crystal & space group & system & method & remark & top optical phonon [cm-1] & measured \\
\hline
VRh6In & P4/mmm & - & GGA-PBEsol & without LO-TO splitting & 240 & - \\
NiAs-type TiSe & P63/mmc & -2% biaxial strain in the (11-20) plane & GGA-PBEsol & without LO-TO splitting & 292 & - \\
KGaGeSeS3 & P1 & - & SevenNet-l3i5 (machine-learned potential) & without LO-TO splitting & 357 & - \\
MgPbSn2Te4 & P2/m & +1.5% biaxial strain in the (001) plane & PET-MAD-S 1.6 (machine-learned potential) & without LO-TO splitting & 161 & - \\
15R-silicon carbide & #160 & +1.6% [11$\bar{2}$0] uniaxial strain, lateral dimensions fixed & r2SCAN meta-GGA & without LO-TO splitting & 935 & unstrained SiC (15R, R3m): highest zone-centre phonon 965 cm⁻¹ (Raman) \\
tetragonal NbNi$_{2}$Cu & #123 & in the unit cell of NbIr$_{2}$Cu & HISS & doubtful; without LO-TO splitting & 212 & - \\
tetragonal LiAg$_{3}$Cl$_{4}$ & #121 & - & GGA-PBEsol & without LO-TO splitting & 328 & - \\
trigonal MoCrGaC & #164 & - & PET-OMat-S (machine-learned potential) & without LO-TO splitting & 635 & - \\
orthorhombic Ti$_{2}$VC$_{3}$ & #71 & - & HISS & without LO-TO splitting & 744 & - \\
rhombohedral RbYS$_{2}$ & #166 & +3.6% shear, axes [11$\bar{2}$0] and [0001] & GGA-PBEsol & without LO-TO splitting & 270 & - \\
triclinic SbClBr$_{2}$ & #1 & - & r2SCAN+D3(BJ) & without LO-TO splitting & 312 & - \\
orthorhombic PbMg$_{3}$Se$_{2}$Te$_{2}$ & #38 & - & PET-MAD-S 1.6 (machine-learned potential) & without LO-TO splitting & 288 & - \\
triclinic Cu$_{2}$(BF$_{4}$)F$_{3}$ & #2 & - & r2SCAN+U+rVV10 & without LO-TO splitting & 1178 & - \\
rhombohedral LiH$_{3}$N$_{3}$C$_{3}$Se$_{3}$Cl & #160 & - & GGA-PBEsol & without LO-TO splitting & 3293 & - \\
orthorhombic TiNiGe & #62 & uniaxial strain ε = -2% along [010] & GGA-PBEsol & without LO-TO splitting & 323 & - \\
LuFe2Si2 & I4/mmm & - & WC & without LO-TO splitting & 438 & - \\
trigonal ScRu$_{3}$Sn$_{2}$ & #164 & - & GGA-PBEsol & without LO-TO splitting & 257 & - \\
hexagonal MgSrCu$_{2}$ & #194 & - & PET-OMat-S (machine-learned potential) & without LO-TO splitting & 291 & - \\
cubic Cu$_{2}$As & #225 & - & PET-OMAD-S (machine-learned potential) & without LO-TO splitting & 213 & - \\
orthorhombic NbMnP & #62 & - & r2SCAN meta-GGA & without LO-TO splitting & 400 & - \\
FeB2 & P6/mmm & - & DFT-LDA & without LO-TO splitting & 824 & - \\
trigonal cesium hexachlorocerate(IV) & P-3m1 & - & r2SCAN+rVV10 & without LO-TO splitting & 291 & - \\
trigonal TlZnInCl$_{6}$ & #149 & - & PET-MAD-S 1.6 (machine-learned potential) & without LO-TO splitting & 280 & - \\
rhombohedral KTlI$_{2}$ & #160 & - & PET-MAD-S 1.6 (machine-learned potential) & without LO-TO splitting & 111 & - \\
Sr2AuSb & Fm-3m & - & r2SCAN meta-GGA & without LO-TO splitting & 119 & - \\
Sr3Mn2VO9 & P2/c & - & r2SCAN+U & has imaginary modes; without LO-TO splitting & 795 & - \\
cubic MgHfF$_{6}$ & #225 & - & GGA-PBEsol & without LO-TO splitting & 658 & - \\
trigonal Co$_{5}$Pd & #164 & at 5 GPa & GGA-PBEsol & without LO-TO splitting & 293 & - \\
orthorhombic Sc$_{2}$NiZn & #38 & in the unit cell of Y$_{2}$NiZn & r2SCAN meta-GGA & without LO-TO splitting & 202 & - \\
cubic Ca$_{4}$S$_{3}$Se & #221 & - & GGA-PBEsol & without LO-TO splitting & 237 & - \\
Ag2ZnSiO4 & I-4 & - & SevenNet-0 (machine-learned potential) & without LO-TO splitting & 819 & - \\
NaVSi$_{2}$O$_{6}$ pyroxene & - & - & r2SCAN+U & without LO-TO splitting & 1045 & highest zone-centre phonon 1042 cm⁻¹ (powder, 295 K, Raman scattering) \\